Simulation summary

LaZr2Cu (#99)
functional: r2SCAN
shear modulus μ: 33.7 GPa
Young's modulus (Y): 87.1 GPa
Poisson's ratio: 0.29
ρ_calc: 6.78 g/cm^3
inverse volume compressibility: 70.3 GPa
universal anisotropic index: 0.27

Cd3BeSe4 (P-43m)
functional: HSE06 with spin-orbit coupling where it matters, averaged at 300 K, over all directions
HSE06 mean hole effective mass m_h*: 1.18 m_0

Hf2Al (#140)
functional: r2SCAN
percent change in lattice parameter a per 1% change in volume: 0.37
percentage change in lattice constant c for a volume change of 1%: 0.26

cubic diamond (carbon), Au_C, in the growth that favours it most
functional: r2SCAN with HSE06 band edges
formation energy at the VBM for charge state +3: 13.37 eV
formation energy at the VBM for charge state +2: 12.83 eV
formation energy at the VBM for charge state +1: 13.63 eV
formation energy at the VBM for charge state 0: 15.82 eV
formation energy at the VBM for charge state -1: 19.11 eV
formation energy at the VBM for charge state -2: 23.83 eV

CaRh2 (#194)
functional: r2SCAN
density of states at the Fermi level: 0.62 per eV per atom

Y2ScMgC (#123)
functional: r2SCAN
magnetic moment at the Sc site: 0.04 μ_B
magnetic moment at the Mg site: 0.06 μ_B

argon (#194), at 8 GPa
functional: HSE06+D3
theoretical min. direct gap: 11.28 eV
experiment: Ar (Fm-3m) at ambient pressure: band gap 14.2 eV (exciton series limit in absorption and reflection)

Zr4Zn3 (#139)
functional: r2SCAN
Zr-4d N(E_F) per eV per Zr atom: 1.04
Zn-3d N(E_F) per eV per Zn atom: 0.012

magnesium orthovanadate (#166), Va_O, site 18h at 0.15 0.85 0.58, in the growth that favours it most
functional: r2SCAN with HSE06 band edges
remark: further charges may be stable
formation energy at the VBM for charge state 0: 2.86 eV

Gd3InO6 (#36)
functional: r2SCAN
theoretical E_gap: 2.9 eV

Hf2CoAl8 (#123)
functional: r2SCAN
remark: metallic, and in good metals electrons carry most of the heat
Pugh's ductility index (B/G): 1.47
longitudinal elastic wave velocity (v_l): 6.21 km s⁻¹
sound velocity v_T (shear mode): 3.71 km s⁻¹
Debye-averaged speed of sound: 4.10 km s⁻¹
Debye temperature (Θ_D): 484 K
κ_min: 1.2 W m⁻¹ K⁻¹

Co2Rh5Ir3 (C2/m)
functional: r2SCAN
highest spin moment in any atom-centred sphere: 2.10 μ_B

CuPd(110) coating on lead tungstate (101)
functional: r2SCAN+rVV10 with HSE06 band edges
n-SBH: 2.29 eV

Zn5In2Te8 (#119)
functional: r2SCAN+rVV10
volume per atom: 31 Å3/atom

diamond cubic silicon, Zn_Si–C_i pair
functional: HSE06
remark: Zn_Si–C_i can rearrange into a lower defect; shallow levels aren't counted
most negative thermodynamically stable charge state: -2 e

FeGeAsO (#26)
functional: r2SCAN
As-site V_zz: -14.0 ×10²¹ V/m²
quadrupole asymmetry parameter for arsenic: 0.73
As quadrupolar coupling constant C_Q (absolute value): 106 MHz
highest NQR transition frequency for As: 57.3 MHz
O-site V_zz: 5.95 ×10²¹ V/m²
quadrupole asymmetry parameter for oxygen: 0.16

Ti2InS (#166), Zr_Ti, 1 in 14
functional: PBEsol
substitution energy: -0.2 eV

Ti2MoGa (#123)
functional: PET-OMat-S (machine-learned potential)
min. optical phonon freq. at Γ (imag. as negative): 161.5 1/cm

MgZnGe2As4 (#82)
functional: ensemble Monte Carlo (on r2SCAN's valleys corrected by HSE06)
(v_peak − v_d(2E_peak))/v_peak for electrons: 0.00 %
electron v_d,max: 1.14 10⁷ cm/s
field strength at which the electron drift velocity rises to 90% of its maximum: 2.9 kV/cm
Monte Carlo electron mobility along the field: 5900 cm²/(V s)
average energy per electron in an electric field of 100 kV/cm: 0.511 eV
electron ⟨v⟩ over the first 50 nm travelled at F = 100 kV/cm: 2.95 10⁷ cm/s

La3Ga2Si4 (#12)
functional: r2SCAN
λ at the reflectance dip: 470 nm
R at the reflectance dip: 42 %

cesium bromide (#194)
functional: PBEsol
static dielectric constant: 6
experiment: CsBr (Pm-3m): static permittivity 6.51 (298 K, at 2 MHz)

Ca10(PO4)6Se (#147)
functional: r2SCAN
electron DOS mass m_de: 0.93 m_0
N_c at 300 K: 2.3e+19 cm^-3
ΔE to next CB: 1.21 eV
m_h*: 16 m_0
hole DOS mass m_dh: 17 m_0
effective density of states at the valence band edge at 300 K: 1.8e+21 cm^-3

Ba2PtSi3 (#25)
functional: r2SCAN
stiffness matrix element C11: 110 GPa
stiffness matrix element C12: 36.8 GPa
stiffness matrix element C13: 55.9 GPa
stiffness matrix element C22: 109 GPa
stiffness matrix element C23: 26.8 GPa
stiffness matrix element C33: 145 GPa

Cu4Hg2SnGeO8 (#38)
functional: PBEsol
N(E) within ~0.4 eV of E_F: 0.425 states/eV per atom